DFT results

- FeHfCl6 (space group R-3): r²SCAN+rVV10 formation energy -1.76 eV per atom
- Ag1 O6 Ra2 Re1 (space group Fm$\bar{3}$m): r²SCAN density 8.97 g/cm³, energy above competing phases -16 meV/atom, cohesive energy 5.20 eV/atom
- O13 Th5 Y2 (space group P1): r²SCAN computed band gap 4.16 eV
- K (space group Im-3m), +1% uniaxial strain along [110]: PBE+D4 density of states within about 0.2 eV of the Fermi level 0.729 states/eV per atom, mean Fermi velocity 8.381 10⁵ m/s, energy relative to the unstrained cell -0.378 meV/atom, uniaxial stress, positive in tension -0.047 GPa
- SrZn2P2 (space group P-3m1): r²SCAN+rVV10 volume 20.2 Å³ per atom
- Cu1 H2 K1 (space group C2/c): HSE computed least direct gap 2.75 eV
- alpha-tin monoxide (space group P4/nmm), two-dimensional (2D) nanosheet, 2-layer-thick film: vdW-DF-C09 cleavage energy 0.62 J/m²
- C2 Hf2 N1 Zr1 (space group P$\bar{3}$m1): r²SCAN lowest optical phonon at the zone centre (negative if imaginary) 98.63 cm⁻¹
- Zr2N2ICl (space group R-3m): HSE06 with spin-orbit coupling excess of the least direct gap over the band gap by HSE06 with spin-orbit coupling 1.19 eV, narrowing of HSE06's band gap by spin-orbit coupling 0.41 eV
- C2 Hf1 Ta1 (space group P4/nmm), periodic 2/2 multilayer: GGA-PBEsol formation energy -0.86 eV per atom
- Fe1 Ga1 Se4 Tl2 (space group Cm): r²SCAN+rVV10 net magnetic moment 0.00 μB per atom
- FeNi3 (space group I4/mmm): r²SCAN density 8.88 g/cm³, energy above competing phases 32 meV/atom, cohesive energy 4.75 eV/atom, states at Fermi level 0.98 per eV per atom
- Sn3 Sr1 (space group Pm$\bar{3}$m): r²SCAN+rVV10 volume 27.9 Å³ per atom
- cubic lanthanum dihydride, (001)-plane biaxial strain: +1%, cell clamped out of plane: GGA-PBEsol resistivity times mean free path, ρλ (in the basal plane) 17.19 10⁻¹⁶ Ω m², resistivity times mean free path, ρλ (along c) 16.79 10⁻¹⁶ Ω m², energy relative to the unstrained cell 1.326 meV/atom, mean in-plane stress, positive in tension 1.421 GPa
- Au1 La4 Li1 O8 (space group Cmmm): GGA-PBE volume 15.0 Å³ per atom [experimental value: volume 14.80 Å³/atom (diffraction)]
- Nb$_2$CAs MAX phase: GGA-PBEsol volume 14.0 Å³ per atom